Computed values

AuHf<sub>4</sub>N<sub>3</sub> in P6<sub>3</sub>/mmc, hexagonal
functional: r2SCAN
free-carrier plasma energy without interband screening: 4.03 eV
unscreened plasma energy (minimum over polarisation directions): 2.63 eV
lowest plasmon energy ħω_pl: 15.25 eV
plasmonic quality factor −ε<sub>1</sub>/ε<sub>2</sub> at 633 nm: 0.64
α<sub>s</sub> (opaque sample): 33 %
VLT (10 nm film): 30 %

BiNi<sub>2</sub>InO<sub>6</sub> in R3, rhombohedral, at 600 kelvin
functional: r²SCAN+U
median heat-carrier MFP: 47 nm
median group velocity v<sub>g</sub> of the heat carriers: 2.9 km s⁻¹
median phonon scattering time for heat-carrying modes: 13 ps

BaSb<sub>2</sub>F<sub>12</sub> in P-1, triclinic
functional: r²SCAN+rVV10 shifted to the HSE06 gap
photon energy at which the direct absorption coefficient reaches 1 μm⁻¹: 7.51 eV
calculated absorption onset relative to the band gap: 0.13 eV
photon energy at which the direct absorption coefficient reaches 10 μm⁻¹: 7.95 eV
coefficient of direct absorption for 589 nm light: 0.00 per μm
ideal solar cell efficiency for a 0.5 μm thick absorber with direct absorption only: 0.0 %

CaMg<sub>2</sub>P<sub>2</sub> in P-3m1, trigonal, at 300 kelvin
functional: r2SCAN
median heat-carrier MFP: 29 nm
median group velocity v<sub>g</sub> of the heat carriers: 3.9 km s⁻¹
median phonon scattering time for heat-carrying modes: 7.0 ps

TbCoSi<sub>3</sub> in I4mm, tetragonal
functional: r²SCAN+SOC
remark: The undoped crystal's own electrons and holes change the coefficient by 10 μV/K or more up to 10²¹ per cm³ at 300 K, up to 10²¹ at 600 K and up to 10²¹ at 900 K, and the second set's often at heavier doping and lower temperature too. Those values, of which some even have their sign reversed, hang on the overlap, and on giving electrons and holes the same relaxation time
ratio of a-axis electrical conductivity to relaxation time at room temperature without doping: 380 ×10¹⁸ per Ω m s
ratio of a-axis electrical conductivity to relaxation time at 600 K without doping: 380 ×10¹⁸ per Ω m s
ratio of a-axis electrical conductivity to relaxation time at 900 K without doping: 390 ×10¹⁸ per Ω m s
c-axis electrical conductivity per relaxation time σ/τ of the undoped material at room temperature: 250 ×10¹⁸ per Ω m s
c-axis electrical conductivity per relaxation time σ/τ of the undoped material at 600 K: 250 ×10¹⁸ per Ω m s
c-axis electrical conductivity per relaxation time σ/τ of the undoped material at 900 K: 250 ×10¹⁸ per Ω m s

LiF(100) grown on RbLaSe<sub>2</sub>(10-11)
functional: r²SCAN+rVV10
interface separation energy: 0.207 J m⁻²
minimum distance across the interface d<sub>min</sub>: 2.66 Å
interface dipole: 0.419 eV

Ag2Al2Te3S in C2
functional: r²SCAN+rVV10 and r²SCAN
piezoelectric stress coefficient e<sub>33</sub> maximized over crystal orientation: 0.21 C/m2
maximum d<sub>33</sub> over all directions: 4.7 pC/N
highest shear-mode piezoelectric charge coefficient: 10.5 pC/N
hydrostatic d coefficient magnitude: 1.6 pC/N
longitudinal g<sub>max</sub>: 55.5 mV m/N
maximum k_t²: 0.7 %

Pd<sub>3</sub>Te<sub>4</sub> in Fd-3m, cubic
functional: r2SCAN
electrical resistivity at 300 K: 40 μΩ·cm

AuAsO4 in C2/c, electrons
functional: r²SCAN+SOC
600 K Seebeck coefficient when doped to 1e+18 carriers per cubic centimeter: -805 uV/K
600 K Seebeck coefficient when doped to 1e+19 carriers per cubic centimeter: -607 uV/K
600 K Seebeck coefficient when doped to 1e+20 carriers per cubic centimeter: -409 uV/K
600 K Seebeck coefficient when doped to 1e+21 carriers per cubic centimeter: -216 uV/K

Na<sub>2</sub>GaCrF<sub>8</sub> in Cmmm, orthorhombic
functional: r²SCAN+U
calculated minimum direct energy gap: 3.46 eV

Zr<sub>2</sub>AgIn in I4/mmm, tetragonal, substitutional Ga on the In site, substituted fraction x = 1/8
functional: HSE06
density of states within about 0.4 eV of the Fermi energy: 0.758 states/eV per atom

In<sub>8</sub>Bi<sub>3</sub> in C2/m, monoclinic
functional: r²SCAN+rVV10
real dielectric function ε<sub>1</sub>(633 nm): -29
Im(ε) at 633 nm: 30

A15 Cr<sub>3</sub>Ir, P = 5 GPa
functional: PET-OMAD-S (machine-learned potential)
average volume per atom: 12 Å3/atom
experiment: Cr3Ir (Pm-3n) at ambient pressure: volume = 12.71 Å³/atom (diffraction)

Ir<sub>4</sub>Mn in C2/m, monoclinic, P = 2 GPa
functional: PET-OMat-S (machine-learned potential)
average volume per atom: 14 Å3/atom

Ba<sub>2</sub>TlInBr<sub>5</sub>Cl in P1, triclinic
functional: MACE-MPA-0 (machine-learned potential)
remark: without LO-TO splitting
highest Γ-point phonon frequency: 169 1/cm

SbTe<sub>4</sub> in R-3m, rhombohedral
functional: rev-vdW-DF2
E<sub>f</sub>: 0.0 eV per atom